| Crystal | Symmetry | Case | Method | Remark | Result | observed |
|---|---|---|---|---|---|---|
| Ca3PaN4 | P2/c | - | r2SCAN meta-GGA | - | sizes of spin moments (with spin-orbit coupling, N) 0.16 μB; net spin moment (with spin-orbit coupling) 0.88 μB per formula unit | - |
| CrCo4 | I4/m | - | WC | - | calculated band gap 0.00 eV | - |
| Gd2Ti1.5Sn0.5O7 | Fd-3m | random mixed crystal | HSE06 hybrid DFT | - | calculated band gap 4.72 eV | - |
| BrF5 | P2_1/c | - | r2SCAN+rVV10 | - | density 3.50 g/cm³; energy above competing phases -114 meV/atom; cohesive energy 2.02 eV/atom | BrF5 (Cmc21): density = 3.09 g/cm³ (212 K) |
| tetragonal TeO2 (101) on a cubic RuSi (100) substrate | - | - | r2SCAN+rVV10 | - | work of separation 1.68 J/m²; shortest distance across 1.68 Å; interface dipole 0.830 eV | - |
| Co4Pt5 | I4/mmm | - | r2SCAN meta-GGA | - | reflectance (450 nm) 67 %; reflectance (550 nm) 70 %; reflectance (633 nm) 72 %; reflectance (650 nm) 72 % | - |
| TaNb2W4Ti | R-3m | - | DFT (PBEsol) | - | elastic constant C33 329.8 GPa; elastic constant C44 90.29 GPa; Poisson's ratio (Hill average) 0.351; longitudinal speed of sound in a polycrystal 4.851 km/s; transverse speed of sound in a polycrystal 2.322 km/s; elastic Debye temperature 306.9 K | - |
| LaV2Ge2 | I4/mmm | - | r2SCAN meta-GGA | - | electrons per atom (filled shells, Ge 4s) 1.3; band centre from the Fermi level (filled shells, Ge 4s) -8.77 eV; electrons per atom (filled shells, Ge 4p) 3.1; band centre from the Fermi level (filled shells, Ge 4p) -2.66 eV | - |
| Gd3O(CO3)3(OH) | C2 | - | r2SCAN meta-GGA | the magnetic order is undecided | net moment 0.00 μB/atom | - |
| KNaS2O7 | P-1 | - | r2SCAN meta-GGA | - | quadrupole coupling size (Na) 2.74 MHz; highest NQR line (Na) 1.54 MHz | - |
| Cd2I3Cl3 | C2 | - | DFT (PBEsol) | - | mean distance from I to its 2 nearest neighbours 2.691 Å; mean distance from Cl to its 2 nearest neighbours 2.523 Å | - |
| La5Ta2O12 | C2/m | - | r2SCAN meta-GGA | - | density 6.98 g/cm³; energy above competing phases 38 meV/atom; cohesive energy 7.23 eV/atom | - |
| CaAu2 | P6_3/mmc | - | r2SCAN meta-GGA | - | unscreened plasma energy of free electrons 5.37 eV; least unscreened plasma energy over polarisations 4.62 eV; lowest plasmon 8.43 eV; plasmonic quality −ε1/ε2 at 633 nm 0.29; sunlight absorbed by an opaque piece 42 %; daylight through a 10 nm film 37 % | - |
| CaTiF6 | Fm-3m | - | HSE06 hybrid DFT | - | electronic permittivity 1.97; refractive index 1.40; birefringence 0.000; reflectance below the gap 0.028; electronic polarisability 8.14 Å³ per formula unit | - |
| SrRh2O4(001) | Pmmn | top layer half a plane of O, then half a plane of Rh, Sr, half a plane of O and 4 O, from the bulk band edges | r2SCAN meta-GGA | - | surface electron affinity 3.60 eV | - |
| CoPuBr6 | C2/m | - | r2SCAN+U+rVV10 | - | energy above hull 37 meV/atom; density 5.17 g/cm³; formation energy with spin-orbit coupling -1.221 eV/atom | - |
| Zr3TiO8 | I-42m | Mn_Zr, Wyckoff 4d, x = 0, y = 0.5, z = 0.25 | r2SCAN with HSE06 band edges | - | zero phonon line (electron capture at charge 0) 2.73 eV; relaxation energy (electron capture at charge 0) 1.17 eV; mean phonon energy (electron capture at charge 0) 65 meV; lower bound on the Huang Rhys factor (electron capture at charge 0) 18.0; classical barrier to nonradiative capture (electron capture at charge 0) 0.53 eV; emission peak if radiative (electron capture at charge 0) 1.56 eV | - |
| TlTaO3 | P-31c | - | r2SCAN+rVV10 | - | field gradient Vzz (Tl) -5.75 ×10²¹ V/m²; field gradient's asymmetry (Tl) 0.00; field gradient Vzz (O) 1.48 ×10²¹ V/m²; field gradient's asymmetry (O) 0.29; quadrupole coupling size (O) 0.918 MHz; highest NQR line (O) 0.271 MHz | - |
| MnFe2Co3 | P2/m | - | DFT (PBEsol) | doubtful: the cells may be in different spin or electronic states, so their differences needn't come from the stated change | lowest optical phonon at the zone centre (negative if imaginary) 142.1 cm⁻¹ | - |
| MgYCu | P-62m | - | DFT (PBEsol) | - | elastic constant C33 78.23 GPa; elastic constant C44 38.29 GPa; Poisson's ratio (Hill average) 0.340; longitudinal speed of sound in a polycrystal 4.504 km/s; transverse speed of sound in a polycrystal 2.217 km/s; elastic Debye temperature 270.2 K | - |
| NaTl2RuCl6 | Fm-3m | - | HSE06 hybrid DFT | - | calculated band gap 1.66 eV | - |
| Hf2Nb4Al3C3 | C2/c | - | r2SCAN meta-GGA | - | field gradient Vzz (Hf) 8.60 ×10²¹ V/m²; field gradient's asymmetry (Hf) 0.25; quadrupole coupling size (Hf) 701 MHz; highest NQR line (Hf) 149 MHz | - |
| Y2Ag3ScS6 | C2/m | - | r2SCAN meta-GGA | - | electrons per atom (filled shells, Ag 4d) 9.8; band centre from the valence band top (filled shells, Ag 4d) -3.23 eV; electrons per atom (filled shells, Y 4d) 1.8; electrons per atom (filled shells, Sc 3d) 1.6; electrons per atom (filled shells, S 3p) 4.9; band centre from the valence band top (filled shells, S 3p) -2.71 eV | - |
| Ag2Ga2TeS3 | C2 | Sr_Ag | HSE06 hybrid DFT | - | transition level above valence band (+1/0) 1.89 eV; transition level below conduction band (+1/0) 0.02 eV | - |
| YZrTe3 | P2_1/m | - | r2SCAN+rVV10 | - | electrons per atom (filled shells, Y 4d) 1.9; electrons per atom (filled shells, Zr 4d) 3.0; band centre from the Fermi level (filled shells, Zr 4d) -2.71 eV; electrons per atom (filled shells, Te 5s) 1.7; band centre from the Fermi level (filled shells, Te 5s) -11.61 eV; electrons per atom (filled shells, Te 5p) 4.5 | - |
| ZrGeO4 | Cmmm | - | SevenNet-0+D3(BJ) (machine-learned potential) | - | volume 11.3 Å³/atom | ZrGeO4 (I41/a): volume = 10.41 Å³/atom (diffraction) |
| Te17Se12 | P1 | - | r2SCAN+rVV10 | - | density 5.14 g/cm³; energy above competing phases 124 meV/atom; cohesive energy 2.48 eV/atom | - |
| Y4Ga2O9 | P2_1/c | V_Ga, 4e site, x = 0.09, y = 0.67, z = 0.39, in the growth limit that most favours the defect | r2SCAN with HSE06 band edges | further charges may be stable | formation energy with Fermi level in mid gap 3.01 eV | - |
| Sr2TeS | P63/mmc | - | r2SCAN+rVV10 | - | distance to the next valence band 0.00 eV | - |
| GdAg2Zn3 | P6/mmm | - | r2SCAN meta-GGA | - | wavelength (dip in reflectance) 450 nm; reflectance (dip in reflectance) 37 % | - |
| InTe | P-6m2 | - | r2SCAN+rVV10 | - | density 5.63 g/cm³; energy above competing phases -41 meV/atom; cohesive energy 3.01 eV/atom | InTe (tetragonal, I4/mcm): density = 6.29 g/cm³ |
| CrPt2Zn | I4/mmm | - | r2SCAN meta-GGA | metallic, and in good metals electrons carry most of the heat | bulk over shear modulus 2.17; longitudinal sound speed 4.64 km/s; transverse sound speed 2.48 km/s; mean sound speed 2.77 km/s; Debye temperature 339 K; minimum lattice thermal conductivity 0.91 W/(m K) | - |